Computed values

Crystal & Symmetry & System & Functional & Remark & Result & lab value \\
\hline
Hg4TeS3 & Pmn21 & interstitial H & r²SCAN, against HSE06's band edges & - & formation energy of interstitial H⁺ at the valence-band top 0.21 eV & - \\
InTe$_{2}$Se & P2$_{1}$/m & electrons & r²SCAN+SOC & The undoped crystal's own electrons and holes change the coefficient by 10 μV/K or more up to 10²¹ per cm³ at 300 K, up to 10²¹ at 600 K and up to 10²¹ at 900 K, and the second set's often at heavier doping and lower temperature too. Those values, of which some even have their sign reversed, hang on the overlap, and on giving electrons and holes the same relaxation time. r2SCAN can close a real gap & Seebeck coefficient at 900 K (doping 1e+20 per cm³) 0 μV/K; Seebeck coefficient at 900 K (doping 1e+21 per cm³) 3 μV/K & - \\
Ti$_{2}$Sr$_{2}$SbAsOF$_{2}$ & I4mm & - & DFT-r2SCAN & - & energy above hull 0.0 meV/atom; cohesive energy 5.11 eV/atom; density 5.14 g/cm³; formation energy with spin-orbit coupling -2.562 eV/atom & - \\
Sn$_{3}$AgCu$_{4}$La$_{2}$ & P$\bar{4}$m2 & - & DFT-r2SCAN & - & states at the Fermi level 0.37 per eV per atom & - \\
Mn$_{2}$CuSe$_{4}$ & C2/m & - & MACE-MPA-0 (machine-learned potential) & - & energy of formation -0.39 eV per atom & - \\
CrMo$_{2}$W & P4/mmm & - & DFT-r2SCAN & - & reflectance (450 nm) 58 %; reflectance (550 nm) 60 %; reflectance (633 nm) 58 %; reflectance (650 nm) 58 % & - \\
PbSi$_{3}$CGe$_{3}$ & Pmm2 & - & SCAN & - & volume 20.4 Å³ per atom & - \\
double perovskite WMgCa$_{2}$O$_{6}$ (001) surface & - & terminated by Ca$_{2}$O$_{2}$ over 2 O and, on the other side, terminated by 2 O over MgW & DFT-r2SCAN & - & mean surface energy 1.36 J/m²; filled surface states above valence top 0.83 eV; mean tensile surface stress averaged over directions 0.9 N/m & - \\
Al$_{2}$Zn$_{4}$Sr$_{3}$ & C2/m & - & DFT-r2SCAN & - & nearest neighbours (Zn–Al) 2.60 Å; nearest neighbours (Sr–Zn) 3.19 Å & - \\
Al$_{2}$Fe$_{7}$ & P$\bar{3}$m1 & - & DFT-r2SCAN & - & volume 12.0 Å³ per atom & - \\
Tl3Sc3US8 & R-3m & - & r²SCAN+rVV10 & - & mean Bader basin volume (Tl) 29.6 Å³; mean Bader basin volume (Sc) 10.2 Å³; mean Bader basin volume (U) 19.0 Å³; mean Bader basin volume (S) 28.8 Å³ & - \\
3C-SiC & - & nearest-neighbor Al$_{\mathrm{Si}}$–V$_{\mathrm{Si}}$ pair & DFT-HSE06 & Al_Si–v_Si(0) can rearrange into a lower defect; Al_Si–v_Si can rearrange into a lower defect & net spin moment (charge 0) 1 μB & - \\
glassy La$_{0.55}$Zr$_{0.23}$Lu$_{0.22}$O$_{0.69}$N$_{0.61}$ & - & - & r²SCAN with HSE06's shift & a learned potential made the glass & calculated Tauc gap 2.853 eV; refractive index at 633 nm 2.433 & - \\
Zn2InGa2 & P4/mbm & - & DFT-r2SCAN & - & permittivity at 633 nm (ε1) -49; permittivity at 633 nm (ε2) 13 & - \\
Cr2N & P-31m & - & PBE+D3 & - & volume 9.5 Å³ per atom & volume 9.97 Å³/atom (diffraction) \\
Sn$_{3}$SrI$_{8}$ & R$\bar{3}$m & - & r²SCAN+rVV10 & - & layer ionisation energy 6.17 eV; layer electron affinity 3.64 eV; layer thickness between outermost nuclei 3.69 Å; layer strain when freed 0.0 %; layer spacing in the crystal 7.03 Å; shortest contact between layers 4.23 Å & - \\